Calculated properties

r2SCAN+rVV10 predicts that ZnSn₂Sb₂ [C2/m] has a volumetric mass density of 5.68 g/cm^3, a crystal binding energy relative to isolated atoms of 2.87 eV per atom and a density of states at the Fermi level of 0.004 per eV per atom.

r2SCAN+rVV10 gives RbGdMgTe₃ [Cmcm] a T_CW of -8.1 K.

r2SCAN+U gives Ra₃Fe₂AmO₉ [P-3m1] a ΔE to next VB (same spin) of 0.00 eV.

r2SCAN+rVV10 gives copper (111) (Fm-3m) on a dicalcium germanide (100) (Pnma) substrate, fit 2 (remark: this method failed a lab check: work of separation) an ideal work of separation of 1.31 J m⁻².

rev-vdW-DF2 gives Co₂MnGe [Fm-3m] a heat of formation of -0.2 eV per atom. Measurements on it find a formation enthalpy of -126.4 kJ/mol (powder, 298 K, high-temperature direct synthesis calorimetry).

r2SCAN+rVV10 predicts that barium zirconate (100) (Pm-3m) on a zinc chromite (100) (Fd-3m) substrate has a shortest nearest-neighbor distance across the interface of 1.88 Å and an interfacial dipole energy of -0.186 eV.

DFT-r2SCAN gives Sr₃Mg₄Pt₄ [Immm] a partial DOS of Sr 4d states at E_F per eV and Sr atom of 0.36 and a partial DOS of Pt 5d states at E_F per eV and Pt atom of 0.13.

DFT-r2SCAN gives Ca₃Ni₄Ge₂ [C2/m] a width of the photon-energy range with hyperbolic dispersion of 0.18 eV and a mean interband ε″ (800–2500 nm) of 27.

DFT-r2SCAN gives a random alloy of SrGd0.5Y1.5O4 [Pnma] a heat of mixing of 0.8 meV/atom, an enthalpic interaction parameter of 0.015 eV per shared site, a net spin moment m_s of 0.00 μB per atom, a volumetric mass density of 5.85 g/cm^3 and a departure of the cell volume from Vegard's law (positive if larger) of 0.0 %.

r2SCAN+U predicts that Eu₂PuMoO₆ [C2/m] has a net magnetic moment μ of 2.0 μB per atom.

DFT-r2SCAN gives BaSrP₂O₇ [Pnma] a Sr quadrupolar coupling magnitude of 35.1 MHz and a highest NQR transition frequency for Sr of 5.85 MHz.

DFT-r2SCAN predicts that DyPS₄ [I4₁/acd] has a ratio of bulk to shear moduli (K/G) of 1.78, a longitudinal wave speed c_L of 4.52 km s⁻¹, a S-wave velocity V_S of 2.56 km s⁻¹, an average elastic wave velocity v_m of 2.85 km s⁻¹, a Debye temperature of 299 K and a minimum lattice thermal conductivity of 0.67 W/m-K.